ScCoSb in P63mc
functional: r²SCAN
energy above hull: 120 meV/atom
cohesive energy: 4.39 eV/atom
states at Fermi level: 0.41 per eV per atom
unenhanced Sommerfeld coefficient: 2.88 mJ/(mol K²)
density: 6.87 g/cm³
formation energy with spin-orbit coupling: -0.625 eV/atom

Th4CS3 in Cmmm
functional: r2SCAN, harmonic, at constant volume
harmonic heat capacity at 298 K by r2SCAN: 182.4 J/(mol K)

Y3Ir in Pnma
functional: r²SCAN
energy above hull: 2 meV/atom
cohesive energy: 5.47 eV/atom
states at Fermi level: 0.98 per eV per atom
unenhanced Sommerfeld coefficient: 9.20 mJ/(mol K²)
density: 7.01 g/cm³
formation energy with spin-orbit coupling: -0.593 eV/atom

NbAg5 in P4/mmm, lattice parameters set to ZrAg5 values
functional: PBEsol+DMFT
electronic heat capacity coefficient γ: 8.934 mJ/(mol K²)

HfTeO5 in C2/c
functional: r²SCAN
isochoric heat capacity (50 K): 17.5 J/(mol K)
isochoric heat capacity (100 K): 51.8 J/(mol K)
isochoric heat capacity (200 K): 100.8 J/(mol K)
isochoric heat capacity (298 K): 127.4 J/(mol K)
isochoric heat capacity (600 K): 158.9 J/(mol K)
isochoric heat capacity (1000 K): 168.7 J/(mol K)

TaMo2B2 in P4/mbm
functional: PBEsol+DMFT
electronic heat capacity coefficient γ: 6.790 mJ/(mol K²)

SrZr4(AsO4)6 in R-3
functional: r²SCAN
isochoric heat capacity (50 K): 126 J/(mol K)
isochoric heat capacity (100 K): 294 J/(mol K)
isochoric heat capacity (200 K): 514 J/(mol K)
isochoric heat capacity (298 K): 634 J/(mol K)
isochoric heat capacity (600 K): 788 J/(mol K)
isochoric heat capacity (1000 K): 840 J/(mol K)

Mn6Co5Ni in Immm
functional: r²SCAN
energy above hull: 55 meV/atom
cohesive energy: 4.13 eV/atom
states at Fermi level: 0.68 per eV per atom
unenhanced Sommerfeld coefficient: 19.3 mJ/(mol K²)
density: 8.13 g/cm³

BaMgAg2In2 in P-3m1
functional: r²SCAN
energy above hull: 64 meV/atom
cohesive energy: 2.72 eV/atom
states at Fermi level: 0.45 per eV per atom
unenhanced Sommerfeld coefficient: 6.42 mJ/(mol K²)
density: 6.31 g/cm³

Ca2Pd3Zn in R-3m
functional: r²SCAN
energy above hull: 0.0 meV/atom
cohesive energy: 3.72 eV/atom
states at Fermi level: 0.30 per eV per atom
unenhanced Sommerfeld coefficient: 4.26 mJ/(mol K²)
density: 6.90 g/cm³

WRu4 in I4/m
functional: PBEsol+DMFT
electronic heat capacity coefficient γ: 14.545 mJ/(mol K²)

Ni5Ga4Al in P4/mmm
functional: r²SCAN
energy above hull: 31 meV/atom
cohesive energy: 4.25 eV/atom
states at Fermi level: 0.40 per eV per atom
unenhanced Sommerfeld coefficient: 9.5 mJ/(mol K²)
density: 8.38 g/cm³

filled skutterudite LaRu4P12
functional: r²SCAN
energy above hull: 0.0 meV/atom
cohesive energy: 4.88 eV/atom
states at Fermi level: 0.26 per eV per atom
unenhanced Sommerfeld coefficient: 10.5 mJ/(mol K²)
density: 5.75 g/cm³
measured: Sommerfeld coefficient = 29.1 mJ/(mol K²) (from 2.8 to 6 K, by thermal-relaxation calorimetry, on a polycrystal)

CaCrP2O7 in P-1
functional: r2SCAN+U
vibrational entropy (50 K): 11 J/(mol K)
vibrational entropy (100 K): 44 J/(mol K)
vibrational entropy (200 K): 118 J/(mol K)
vibrational entropy (298 K): 183 J/(mol K)
vibrational entropy (600 K): 330 J/(mol K)
vibrational entropy (1000 K): 458 J/(mol K)

Pd2Zn2In in P4/mbm
functional: r²SCAN
energy above hull: 90 meV/atom
cohesive energy: 3.14 eV/atom
states at Fermi level: 0.32 per eV per atom
unenhanced Sommerfeld coefficient: 3.70 mJ/(mol K²)
density: 9.74 g/cm³

Au2Al with 3 of 8 Al atoms replaced by Pb
functional: r²SCAN
remark: it fails the test of stability
volume change on forming from the elements: 3.60 %
heat of formation: -0.1922 eV/atom
energy above competing phases: 0.0333 eV/atom

RhPt4Au4 in I4/mmm
functional: PBEsol+DMFT
electronic heat capacity coefficient γ: 27.441 mJ/(mol K²)

Ba3Ru(CN)3 in P63/m
functional: r²SCAN
energy above hull: 0.0 meV/atom
cohesive energy: 5.66 eV/atom
states at Fermi level: 0.21 per eV per atom
unenhanced Sommerfeld coefficient: 4.9 mJ/(mol K²)
density: 4.55 g/cm³

AgNiI4 in C2
functional: PBEsol+DMFT
electronic heat capacity coefficient γ: 25.524 mJ/(mol K²)

Ti2FeIr2CuGa2 in P-4m2, -1.5% biaxial strain in (001), no Poisson relaxation
functional: PBEsol+DMFT
electronic heat capacity coefficient γ: 18.704 mJ/(mol K²)

niobium(IV) oxide (NbO2) in Cmcm
functional: PBEsol+DMFT
electronic heat capacity coefficient γ: 5.874 mJ/(mol K²)

hcp elemental iron (Fe) in P63/mmc, (11-20) plane strained biaxially by -0.75%
functional: PBEsol+DMFT
electronic heat capacity coefficient γ: 4.175 mJ/(mol K²)
measured: unstrained Fe (α, Im-3m): Sommerfeld coefficient = 5.02 mJ/(mol K²) (low temperature)

V2Ni9Cu in P4/mmm
functional: r²SCAN
energy above hull: 10 meV/atom
cohesive energy: 4.73 eV/atom
states at Fermi level: 0.51 per eV per atom
unenhanced Sommerfeld coefficient: 14.4 mJ/(mol K²)
density: 8.90 g/cm³

Ca3Ni2In2 in Pbcm
functional: r²SCAN
energy above hull: 37 meV/atom
cohesive energy: 3.26 eV/atom
states at Fermi level: 0.58 per eV per atom
unenhanced Sommerfeld coefficient: 9.59 mJ/(mol K²)
density: 4.70 g/cm³

Sc4C2BiS in P-6m2
functional: r²SCAN
energy above hull: 0.0 meV/atom
cohesive energy: 5.74 eV/atom
states at Fermi level: 0.21 per eV per atom
unenhanced Sommerfeld coefficient: 3.92 mJ/(mol K²)
density: 5.41 g/cm³
formation energy with spin-orbit coupling: -1.162 eV/atom

Nb4CoAs in P4/mcc, (101) surface, 3.9 Å film
functional: PBEsol+DMFT
electronic heat capacity coefficient γ: 12.336 mJ/(mol K²)

PdNi2P in Cmcm, (010) surface, 8.3 Å film
functional: PBEsol+DMFT
electronic heat capacity coefficient γ: 7.516 mJ/(mol K²)

CrSnS2 in R-3m
functional: r²SCAN
energy above hull: 38 meV/atom
cohesive energy: 3.90 eV/atom
states at Fermi level: 0.19 per eV per atom
unenhanced Sommerfeld coefficient: 1.80 mJ/(mol K²)
density: 4.67 g/cm³
formation energy with spin-orbit coupling: -0.733 eV/atom

Zn2AlCr3S8 in R-3m
functional: r²SCAN
vibrational entropy (50 K): 17 J/(mol K)
vibrational entropy (100 K): 77 J/(mol K)
vibrational entropy (200 K): 220 J/(mol K)
vibrational entropy (298 K): 333 J/(mol K)
vibrational entropy (600 K): 560 J/(mol K)
vibrational entropy (1000 K): 735 J/(mol K)

Ni3Bi2Te2 in C2/m
functional: r2SCAN+rVV10
energy above hull: 19 meV/atom
cohesive energy: 3.68 eV/atom
states at Fermi level: 0.56 per eV per atom
unenhanced Sommerfeld coefficient: 9.31 mJ/(mol K²)
density: 9.15 g/cm³
formation energy with spin-orbit coupling: -0.098 eV/atom

Cr23C6-type Mo2Co21B6
functional: r²SCAN
energy above hull: 31 meV/atom
cohesive energy: 5.22 eV/atom
states at Fermi level: 0.76 per eV per atom
unenhanced Sommerfeld coefficient: 51.9 mJ/(mol K²)
density: 8.81 g/cm³

AgMgPO4 in I-4
functional: r²SCAN
isochoric heat capacity (50 K): 32.9 J/(mol K)
isochoric heat capacity (100 K): 59.5 J/(mol K)
isochoric heat capacity (200 K): 97.3 J/(mol K)
isochoric heat capacity (298 K): 120.4 J/(mol K)
isochoric heat capacity (600 K): 154.0 J/(mol K)
isochoric heat capacity (1000 K): 165.9 J/(mol K)